Simulation summary

Sr5P3 in C2/m was studied in r²SCAN+rVV10, where its distance between the nearest strontium and phosphorus atoms equals 3.00 Å.

Within r²SCAN+rVV10, BaAl2Te4 in P4/nbm is found to have a volume per atom of 35.0 Å3/atom. Measurements on BaAl2Te4 (P4/nbm) find a volume of 34.77 Å³/atom (diffraction).

La3Ni2Sn7 in Cmmm was studied in PBEsol, where its density ρ equals 7.886 g/cm^3, its average nearest-neighbor distance equals 2.769 Å, its lattice constant a equals 4.586 Å, its lattice parameter b equals 27.40 Å, its lattice constant c equals 4.574 Å and its mean distance d_avg of the 5 nearest atoms from the Ni site equals 2.512 Å.

Within r²SCAN, Rb2Pd3S4 in Fddd (for T = 300 K) is found to have a median heat-carrier speed in the most thermally conductive direction of 1.5 km/s and a κ-weighted median phonon lifetime for transport along the most conductive direction of 4.9 ps.

Ca3Co2Ga7 in Cmmm was studied in r²SCAN, where its plasma frequency equals 2.11 eV, its rms Fermi velocity ⟨v_F²⟩^(1/2) equals 3.13 ×10⁵ m/s, its product of electrical resistivity ρ and carrier mean free path λ equals 38.3 ×10⁻¹⁶ Ω m², its ωp,min equals 1.24 eV, its largest principal plasma frequency equals 3.13 eV and its resistivity scaling figure of merit ρλ for the best axis equals 19.0 ×10⁻¹⁶ Ω m².

MgMnP2O7 in P-1 was studied in r²SCAN+U, where its energy above the hull (EAH) equals 0.0 meV/atom and its density ρ equals 3.47 g/cm^3.

TiCoZn in Cmcm was studied in r²SCAN, where its (ρλ)_max (worst transport axis) equals 28.1 ×10⁻¹⁶ Ω m².

PdAuBi in I4mm was studied in r²SCAN, where its real relative permittivity (n² − k²) at 633 nm equals -0.08 and its imaginary part of the dielectric constant at a wavelength of 633 nm equals 20.

A Mg dopant on a Cu site (Mg(Cu)) in sulvanite-type Cu3VTe4 was studied in r²SCAN+rVV10 with HSE06 band edges (remark: further charges may be stable), where its donor level (0/+1) above Ev equals 0.42 eV and its donor level (0/+1) below Ec equals 0.67 eV.

DyAlGe in Cmcm was studied in r²SCAN, where its electric field gradient Vzz at Al equals -2.17 ×10²¹ V/m², its asymmetry parameter of the electric field gradient at Al equals 0.28, its size of the Al NMR quadrupolar coupling CQ equals 7.70 MHz, its highest zero-field quadrupole resonance frequency of the Al nuclei equals 2.28 MHz, its electric field gradient Vzz at Ge equals 6.36 ×10²¹ V/m² and its asymmetry parameter of the electric field gradient at Ge equals 0.47.

Y8As3PSe3 in R-3m was studied in r²SCAN+rVV10, where its C11 equals 137 GPa, its C12 equals 39.3 GPa, its C13 equals 53.5 GPa, its C33 equals 128 GPa, its C44 equals 63.4 GPa and its C14 equals -19.1 GPa.

Within HSE06, H at an interstitial site (H(i)) in zircon-type YPO4 is found to have a transition level (-1/+1) above Ev of 4.86 eV and a transition level (-1/+1) below Ec of 2.97 eV.

Within r²SCAN, NbPd14Sb in P4/mmm is found to have an ε″ (interband, 3 eV) of 13 and an ε″ (interband, 5 eV) of 5.5.

Y6GeS4 in Cmcm was studied in r²SCAN, where its colour parameter L* equals 71, its CIELAB a* (+ red, − green) equals 8, its colour coordinate b* equals 3 and its CIELAB chroma C* equals 9.

Li2PbMnCl6 in P-1 (spins parallel) was studied in PBEsol, where its volume per atom equals 23.3 Å3/atom.

Ba2AlSbSe5 in Cmc21 was studied in r²SCAN, where its refractive index for polarisation parallel to the a-axis equals 2.844, its refractive index for polarisation parallel to the b-axis equals 2.585 and its refractive index for light polarized along the c axis equals 2.525.

Ba2Cu3AlGe4 in P-4m2 was studied in r²SCAN, where its real relative permittivity (n² − k²) at 633 nm equals 4.0 and its imaginary part of the dielectric constant at a wavelength of 633 nm equals 10.

Within r²SCAN+rVV10, SiSe in Imma is found to have an electron effective mass me* along the b direction of 0.13 m_0 and an a-axis electron effective mass of 0.43 m_0.

The (114) surface of Fe3Ni4Al in I4/mmm was studied in r²SCAN, where its γ_surf equals 2.09 J/m².

Zn2GeAs4 in Pnma was studied in r²SCAN, where its VBM-referenced center of mass of the occupied As 4s partial DOS equals -11.00 eV, its arsenic 4p occupation number per atom equals 3.8 and its VBM-referenced center of mass of the occupied As 4p partial DOS equals -3.35 eV.

amorphous La46Si41Sr8Y5 oxynitride with 15% N was studied in a learned potential, where its density ρ equals 4.839 g/cm^3, its atomic number density ρ0 equals 66.809 atoms/nm³ and its average cation CN equals 5.842.

Within r²SCAN, AuCuNi3Sn2(010) in Cm (film thickness 9.8 Å) is found to have a calculated bandgap of 0.00 eV.

C5H9AuBr3N in Pnma was studied in r²SCAN+rVV10, where its electric field gradient Vzz at N equals -0.93 ×10²¹ V/m², its size of the N NMR quadrupolar coupling CQ equals 0.460 MHz and its highest zero-field quadrupole resonance frequency of the N nuclei equals 0.364 MHz.

MgY2HfO6 in R-3 was studied in SevenNet-l3i5 (machine-learned potential) (remark: without LO-TO splitting), where its maximum zone-center phonon frequency (no LO-TO splitting) equals 656 cm-1.

Within MEAM (force field), Pd2Ni(001) in I4/mmm (film thickness 10.9 Å) is found to have a γ_surf of 1.65 J/m².

Within r²SCAN, Cu3Au12Al in P4/mmm is found to have a Fermi-level DOS projected onto Cu 3d orbitals (per eV per Cu atom) of 0.075, a Fermi-level DOS projected onto Au 5d orbitals (per eV per Au atom) of 0.11 and a Fermi-level DOS projected onto Al 3p orbitals (per eV per Al atom) of 0.48.

A Mn dopant on an Al site (Mn(Al)) in amorphous Al40O60 (site-averaged) was studied in HSE06 (remark: this method missed its lab check; a learned potential made the glass; only 3 of 6 sites gave a value), where its ε_vert(+2→+1) − E_VBM equals 1.59 eV and its E_CBM − ε_vert(+2→+1) equals 3.95 eV.

Ti5Al2Sn in I4/mmm was studied in r²SCAN, where its shear elastic modulus equals 70 GPa and its Young's modulus of elasticity equals 174 GPa.

Within r²SCAN, PbC4N6 in Pnma is found to have an electric field gradient Vzz at Pb of -6.67 ×10²¹ V/m² and an asymmetry parameter of the electric field gradient at Pb of 0.26.

A sheet of W2SnS4Se2 was studied in r²SCAN+rVV10 (remark: doubtful), where its ionization potential equals 5.80 eV.

Within HSE06, K2WCl2F4 in C2/m is found to have a max. abs. magnetic moment per W atom (within atomic spheres) of 0.88 μB.

Within PBEsol, TaVO5 in Pmc21 (+3% biaxial strain in the (001) plane) is found to have a distance from tantalum to the furthest atom in its first coordination sphere of 2.036 Å.